First-principles data

ZnHgSi2P4 (I-4) by Boltzmann equation in r²SCAN → wave-like tunneling fraction of the lattice thermal conductivity at 300 K from the Boltzmann transport equation with r2SCAN 1.00 %, ratio of maximum to minimum directional lattice thermal conductivity at 300 K from the Boltzmann transport equation with the r2SCAN functional 1.12, smallest principal value of the lattice thermal conductivity tensor at 300 K from the Boltzmann transport equation with r²SCAN 7.92 W/(m K), r2SCAN BTE mode-averaged phonon linewidth normalized by frequency at 300 K 1.00 %, κl,avg at T = 300 K (r²SCAN) 8.5 W/(m K)
amorphous silicon aluminum oxynitride (Al/(Si+Al) = 0.29, N/(N+O) = 0.37) by a learned potential → density 2.742 g/cm^3, number density of atoms 81.993 atoms/nm³, mean cation co-ordination number 4.068
SnCr4Se8 (F-43m) by r2SCAN meta-GGA → PDOS(EF) of chromium 3d orbitals per eV per atom of Cr 0.16, PDOS(EF) of tin 5s orbitals per eV per atom of Sn 0.008, PDOS(EF) of tin 5p orbitals per eV per atom of Sn 0.004, PDOS(EF) of selenium 4p orbitals per eV per atom of Se 0.14
IrNiTa2 (P4/mmm) by r2SCAN meta-GGA → PDOS(EF) of tantalum 5d orbitals per eV per atom of Ta 0.83, PDOS(EF) of nickel 3d orbitals per eV per atom of Ni 0.51, PDOS(EF) of iridium 5d orbitals per eV per atom of Ir 0.38
IrTi3 (Cmcm) by vdW-DF → volume per atom 16.2 Å³ per atom; vs measured: IrTi3 (Pm-3n): volume 15.71 Å³/atom (diffraction)
La5Rh2Pd2 (Cmce) by r2SCAN meta-GGA → real part of the dielectric function at 633 nm -1.7, imaginary part of the dielectric function at 633 nm 18
beryllium metaphosphate (C222_1) by r2SCAN meta-GGA → principal component of the electric field gradient at the beryllium site 0.064 ×10²¹ V/m², EFG asymmetry parameter η at the Be site 0.28, magnitude of CQ(Be) 0.082 MHz, highest Be NQR frequency 0.042 MHz
Zn2SiO5 (Imm2), hole carriers by HSE06 + spin-orbit coupling (remark: The holes are so heavy that they may hop rather than move in bands, which the calculation assumes) → (S²σ/τ)_max at T = 300 K 8.6 ×10¹⁰ W/(m K² s), (S²σ/τ)_max at T = 600 K 6.6 ×10¹⁰ W/(m K² s), (S²σ/τ)_max at T = 900 K 4.9 ×10¹⁰ W/(m K² s)
bismuth(III) sulfide (P31c) by DFT (PBEsol) → hole effective mass (harmonic mean over directions) 0.474 m_e
C6H6NO5P (Fdd2) by r²SCAN+rVV10 → hull distance 198 meV per atom, E_coh 5.09 eV atom⁻¹, density 1.87 g/cm^3
Sn2ULi3S6 (C2/m) by r2SCAN meta-GGA → electron m* at 8° relative to the a axis 5.3 m_e, b-axis electron effective mass 13 m_e, effective electron mass at 8° to the ab-plane normal 14 m_e
PdPtTe3S (P3m1), 2D sheet, 2 layers by r²SCAN+D3(BJ) (remark: doubtful) → work function φ 4.54 eV